First-principles data

GGA-PBE gives NaRhO<sub>2</sub> (sodium rhodium oxide) (space group R-3m) a volumetric mass density of 5.88 g/cm³, a formation energy with respect to competing phases of -36 meV per atom and a cohesive energy of 4.39 eV/atom.

a calculation of effective masses (r2SCAN on HSE06's structure, without spin-orbit coupling) predicts that NaLaPdO<sub>3</sub> (sodium lanthanum palladium oxide) (space group C2/m) (remark: or more) has a heaviest principal electron mass of 50 m0 and a hole effective mass in the heaviest direction of 50 m0.

r2SCAN, of the electrons alone, at long wavelengths predicts that Na<sub>3</sub>(SeO<sub>4</sub>)F (space group P-43m) has an index of refraction (n) of 1.508 and an optical birefringence of 0.000.

LAK gives the (11-20) surface of Cd5S2SeTe2 (space group R3m) (6.5 Å film) a computed bandgap of 2.0 eV.

r2SCAN, of the electrons alone, at long wavelengths gives ordered Ba<sub>0.5</sub>Sr<sub>0.5</sub>MgS<sub>2</sub> (space group Cm) an optical birefringence of 0.015 and an index of refraction (n) of 2.092.

r2SCAN+D3(BJ) predicts that cubic BaSnO3 (space group Pm-3m) (at 10 GPa) has a computed smallest direct gap of 2.829 eV. In experiments on BaSnO3 (cubic perovskite, Pm-3m) at ambient pressure, the smallest direct gap is 3.5 eV (approximate).

r²SCAN predicts that intermetallic Ba<sub>5</sub>Zn<sub>2</sub>Al<sub>3</sub>Pb (space group P-6m2) has an enthalpy of formation of -0.4 eV/atom.

HSE06@PBE gives NaSnAs (space group P63mc) a computed bandgap of 0.7 eV. Experiment gives it a band gap of 0.65 eV (powder, diffuse reflectance).

LDA gives an isolated sheet of ordered Zr<sub>0.5</sub>Ti<sub>0.5</sub>Br a DOS near E<sub>F</sub> (about ±0.2 eV) of 0.604 states/eV per atom.

r²SCAN gives AsPS<sub>4</sub> (space group Cc) a volumetric mass density of 2.17 g/cm³ and a cohesive energy of 3.22 eV/atom.

r²SCAN predicts that Mn<sub>5</sub>O<sub>8</sub> (manganese oxide) (space group C2/m) has a volumetric mass density of 5.00 g/cm³, a formation energy with respect to competing phases of -11 meV per atom and a cohesive energy of 5.06 eV/atom. Experiment gives it a density of 4.85 g/cm³ (monoclinic, 293 K).

LDA gives LiBeSb (space group P4/nmm) (remark: doubtful) a conduction-band effective mass of 0.68 m0.